Table 2. First ionization potential of some elements
Element	IE (eV)
Al	5.99
Cu	7.73
H	13.60
Au	9.23
No	6.63
Hf	6.83
Cd	8.99
Gd	6.15
Tc	7.12
Tb	5.86